First-principles data

| Formula | Symmetry | System | Method | Work function Φ [eV] | experiment |
|---|---|---|---|---|---|
| CdPtRb2 (311) | Cmcm, orthorhombic | - | r²SCAN | 2.1 | - |
| NiSi | - | (001) film, about 8 Å thick, with Pt for the outermost Ni | GGA-PBEsol | 4.8 | - |
| YAgSn | P63mc | (0001) surface, ending in half a plane of Y over Ag | r²SCAN | 2.2 | - |
| V2AlO4 (001) | I4_1/amd, tetragonal | outermost layer half a layer of Al, subsurface V2O4 | r²SCAN | 4.3 | - |
| CaMgGa2 | Fm-3m | (110) surface, 7.3 Å film | HSE | 3.7 | - |
| Ni7Ta3 (1-32) | P-1, triclinic | treated as non-magnetic | r²SCAN | 4.8 | - |
| Fe3MnHf2 (01-12) | R-3m, rhombohedral | outermost layer half a layer of Hf, subsurface 2 Fe | r²SCAN | 3.8 | - |
| Mo2NbTi (110) | Fm-3m, cubic | thickness t = 4.5 Å | GGA-PBEsol | 4.6 | - |
| AlMoTiC (11-20) | P6_3mc, hexagonal | thickness t = 7.5 Å | HISS | 3.6 | - |
| VTc | Pm-3m | (100) surface, ending in V over Tc | r²SCAN | 3.9 | - |
| PrRhBr | P-3m1 | (0001) surface | r2SCAN+rVV10 | 4.7 | - |
| Ti4FeNi | - | (110) film, about 8 Å thick, with Co for the outermost Fe | r²SCAN | 4.1 | - |
| Ag2Au6Ge (110) | Cmmm, orthorhombic | thickness t = 13.8 Å | GGA-PBEsol | 5.0 | - |
| Zn3Ca5 (110) | I4/mcm, tetragonal | outermost layer 2 Ca, subsurface Ca2Zn2 | r²SCAN | 3.0 | - |
| In2PdZr | - | (001) slab, around 10 Å in thickness, indices relative to the ordered structure's axes | HSE | 4.1 | - |
| Cr3Te4 | C2/m | (100) surface | r²SCAN | 5.2 | Cr3Te4 (C2/m): work function = 5.49 eV (film, 7 nm, synchrotron photoemission) |
| Rh2CuGe | Fm-3m | (111) surface, ending in Cu over Rh | r²SCAN | 4.5 | - |
| ZnMg5 (001) | P4/mmm, tetragonal | outermost layer Mg, subsurface Mg, Mg, Mg and Zn | r²SCAN | 3.7 | - |
| GaFe8 (02-21) | R-3, rhombohedral | - | r²SCAN | 4.0 | - |
| Zr5Si4 (302) | P4_12_12, tetragonal | - | r²SCAN | 3.9 | - |
| Sc5Rh4Si10 | P4/mbm | (110) surface, ending in 2 Si over 2 Sc | r²SCAN | 4.5 | - |
| BiPdCa | - | (100) slab, ~11 Å thick, indexed on the ordered crystal's axes, outermost Bi replaced by Sb | GGA-PBEsol | 4.0 | - |
| Fe13Ge2 (023) | P-1, triclinic | - | r²SCAN | 4.7 | - |
| SnBa (110) | Cmcm, orthorhombic | outermost layer Ba, subsurface Sn | r²SCAN | 1.6 | - |